When Ba3Bi3Ti in #64 is calculated with r²SCAN+rVV10, the electronic density of states at the Fermi level N(EF) is 0.38 per eV per atom. We ran r²SCAN on MgCoGe in P4/nmm and found that its G is 56.9 GPa, its tensile modulus is 141 GPa, its Poisson's ratio is 0.24, its theoretical density is 5.69 g/cm3, its bulk modulus −V(∂P/∂V) is 88.5 GPa and its universal anisotropy index (5G_V/GR + KV/KR − 6) is 0.35. When vanadium antimonate in #14 is calculated with r²SCAN, the mean onsite force constant of the vanadium atoms is 305 N/m, the mean onsite force constant of the antimony atoms is 546 N/m and the mean onsite force constant of the oxygen atoms is 237 N/m. We ran r²SCAN on Ra3Ta4O12 in Im-3m and found that its theoretical density is 9.74 g/cm3, its decomposition energy (negative if stable) is 65 meV atom⁻¹, its cohesive energy (E_coh) is 6.80 eV per atom and its DOS at EF is 0.19 per eV per atom. We ran GGA-PBEsol on Ba4Se3Te in #229 and found that its B0 is 42 GPa. When K2HfCl2F4 in C2/m is calculated with r²SCAN, the main component Vzz of the EFG tensor at K is 1.25 ×10²¹ V/m², the asymmetry parameter η of the K EFG tensor is 0.49, the magnitude of the K quadrupole coupling constant is 1.82 MHz, the K NQR frequency ν_NQR (highest line) is 0.947 MHz, the main component Vzz of the EFG tensor at Hf is 40.8 ×10²¹ V/m² and the asymmetry parameter η of the Hf EFG tensor is 0.36. When Hf(H2PO4)(PO4)·2H2O in #4 is calculated with r²SCAN+rVV10, the mh* (∥ b) is 2.5 m_e and the mh* (∥ a) is 19 m_e. We ran r²SCAN on AsNiZn in #129 and found that its DOS near EF (about ±0.2 eV) is 0.425 states/eV per atom and its energy per atom referenced to the F-43m structure is 8.95 meV atom⁻¹. When CaGa2GePd in #107 is calculated with r²SCAN, the elastic stiffness C11 is 119 GPa, the elastic stiffness C12 is 38.1 GPa, the elastic stiffness C13 is 72.4 GPa, the elastic stiffness C33 is 145 GPa, the elastic stiffness C44 is 33.8 GPa and the elastic stiffness C66 is 38.7 GPa. We ran r²SCAN + SOC on manganous ferrocyanide in #162 and found that its MCA constant is 0.10 MJ/m³ and its MAE is 0.064 meV per magnetic atom. When α-silver gallate in #166 is calculated with PET-OMat, Reuss's bound at 300 K, on a structure that the potential relaxed and DFT didn't, the B0 is 122 GPa. In experiments on it, the bulk modulus is 169 GPa (3-layer polytype, powder, synchrotron XRD to 9.7 GPa). We ran r²SCAN with HSE06 band edges on a Fe_{Ge} center in CaGeO5Si in #15 (remark: further charges may be stable) and found that its no-phonon line energy for electron trapping by the defect in charge state 0 is 3.25 eV, its lattice relaxation energy for electron capture by the 0 charge state is 1.05 eV, its mean phonon energy ħω for electron capture at q = 0 is 97 meV, its lower bound on the Huang–Rhys factor S for electron capture in charge state 0 is 10.8, its classical barrier for electron capture by multiphonon emission at a center of charge 0 is 1.16 eV and its vertical emission energy for radiative electron capture by the 0 state is 2.20 eV. When Zr9S2 in I41/amd is calculated with r²SCAN, the reflectivity at 450 nm is 52 %, the reflectivity at 550 nm is 56 %, the reflectivity at 633 nm is 57 % and the reflectivity at 650 nm is 58 %. We ran r²SCAN on a V_{S}× center in S5Sc7Si in #63 (S-rich) and found that its defect formation energy is 4.29 eV. We ran optB86b-vdW on GaIrLa2Sb in #123 and found that its DOS near EF (about ±0.2 eV) is 0.518 states/eV per atom. We ran r²SCAN on AlPPd6Sr2 in #166 and found that its magnitude of the Al quadrupole coupling constant is 21.2 MHz, its Al NQR frequency ν_NQR (highest line) is 6.35 MHz, its main component Vzz of the EFG tensor at P is 2.70 ×10²¹ V/m² and its asymmetry parameter η of the P EFG tensor is 0.00. We ran HSE06 + SOC on NiPt2Se6 in #12 and found that its Seebeck coefficient S of the undoped material at 300 K is -147 μV/K, its Seebeck coefficient S of the undoped material at 600 K is -115 μV/K and its Seebeck coefficient S of the undoped material at 900 K is -89 μV/K. When NaThCoH6 in F-43m is calculated with r²SCAN, the distance to the convex hull is 0.0 meV atom⁻¹, the cohesive energy (E_coh) is 3.28 eV per atom, the theoretical density is 6.26 g/cm3 and the formation energy with SOC is -0.417 eV per atom. We ran HSE on BaNd2O10Ti3 in #63 (remark: 4f levels left out) and found that its calculated smallest direct band-gap energy Eg,dir is 3.66 eV. We ran HSE on laurionite-type lead bromide hydroxide and found that its calculated electronic band gap is 4.11 eV. When AlCa2Cu3 in #194 is calculated with r²SCAN, the closest Cu–Al contact distance is 2.62 angstrom and the closest Ca–Cu contact distance is 3.04 angstrom. We ran r²SCAN on Bi2GeO5 in #15 and found that its elastic stiffness C11 is 68.0 GPa, its elastic stiffness C12 is 25.3 GPa, its elastic stiffness C13 is 52.5 GPa, its elastic stiffness C22 is 130 GPa, its elastic stiffness C23 is 19.9 GPa and its elastic stiffness C33 is 75.9 GPa. We ran r²SCAN shifted to the HSE06 gap on Sr2P2S6 in P21/c and found that its refractive index n (λ → ∞) is 2.19, its electronic part of the relative permittivity (εel) is 4.81, its index of refraction n for 589 nm light is 2.27, its long-wavelength refractive-index anisotropy is 0.070, its Δn(589 nm) is 0.076 and its Abbe number is 21. We ran rev-vdW-DF2 on Br7GaSe in #7 (uniaxial [100] strain of +2%) and found that its directionally averaged hole effective mass (harmonic mean) is 3.729 m_e.